Calculated properties

Pt2Si in P-62m
functional: DFT-r2SCAN
computed energy band gap: 0.00 eV

monoclinic Zn2VO3(IO4) in Pc, monoclinic
functional: r²SCAN, quasi-harmonic to first order
r2SCAN-calculated average linear thermal expansivity at room temperature: 9.9 ppm/K
mean linear CTE (300–1000 K, r2SCAN): 11.1 ppm/K
r2SCAN-calculated mean Grüneisen constant at room temperature: 0.92
isochoric temperature derivative of pressure at room temperature from r2SCAN: 2.22 MPa/K

MgWO4 in I41/a
functional: DFT-r2SCAN
formation energy per atom: -2.54 eV/atom
experiment: MgWO4 (P2/c): formation enthalpy = -345.2 kcal/mol (298 K)

K2PtCl6-type potassium hexahydridosilicate
functional: r²SCAN+rVV10
formation energy per atom: -0.27 eV/atom

orthorhombic ordered Ta5Ge1.5Si1.5 in Fmm2, orthorhombic, +2.4% strain along the [100] axis, no transverse cell relaxation
functional: DFT-PBE
average nearest-neighbour interatomic distance: 2.634 Å
distance from germanium to the closest atom in its first coordination shell: 2.508 Å
d_max from Ge to its first coordination shell: 2.735 Å

tetragonal HfSiS4 in I41/amd, tetragonal
functional: DFT-r2SCAN
calculated density: 4.467 g/cm3
average nearest-neighbour interatomic distance: 2.201 Å
unit-cell edge length a: 8.225 Å
c: 7.358 Å
average S-site bond length (first coordination sphere): 2.114 Å

rhombohedral barium tellurite (BaTeO3) in R3m, rhombohedral
functional: DFT-r2SCAN
remark: without LO-TO splitting
highest Γ-point phonon frequency: 643 cm^-1
experiment: BaTeO3 (P21/m): highest zone-centre phonon = 750 cm⁻¹ (infrared absorption)

GaBF4 in Pbcn
functional: DFT-HSE06
computed energy band gap: 6.05 eV

rhombohedral PbMg(CO3)2 in R-3, rhombohedral
functional: DFT-HSE06
B (HSE06): 87 GPa
modulus of rigidity from HSE06: 37 GPa
elastic modulus E at the HSE06 level: 98 GPa

D022 titanium trialuminide
functional: DFT-r2SCAN
V/N: 15.6 Å³ per atom

CsReCl4 in C2/c
functional: r²SCAN+rVV10
calculated density: 4.51 g/cm3
energy of cohesion: 3.56 eV/atom

CuGaBr4 in P2/m, sheet, 2 layers
functional: PBE+D3(BJ)
cleavage energy Ecl: 0.26 J/m2

monoclinic LiBaNbO4 in Cc, monoclinic
functional: DFT-PBE
formation energy per atom: -2.72 eV/atom

body-centered cubic niobium
functional: DFT-PBEsol
unit-cell edge length a: 3.271 Å
calculated density: 8.820 g/cm3
average nearest-neighbour interatomic distance: 2.832 Å
experiment: a = 3.3 Å (293 K, X-ray diffraction), density = 8.57 g/cm³ (cubic, 298 K)

orthorhombic ordered Ta0.5Nb0.5N in Imm2, orthorhombic, superlattice, 3/3 stacking
functional: DFT-PBE
mean interatomic distance between tantalum and its 6 nearest neighbouring atoms: 2.235 Å

tetragonal PtAl4 in I4/mmm, tetragonal
functional: DFT-PBEsol
calculated density: 6.500 g/cm3
average nearest-neighbour interatomic distance: 2.733 Å
unit-cell edge length a: 2.839 Å
c: 19.20 Å
average distance from the Pt site to its 12 nearest neighbors: 2.721 Å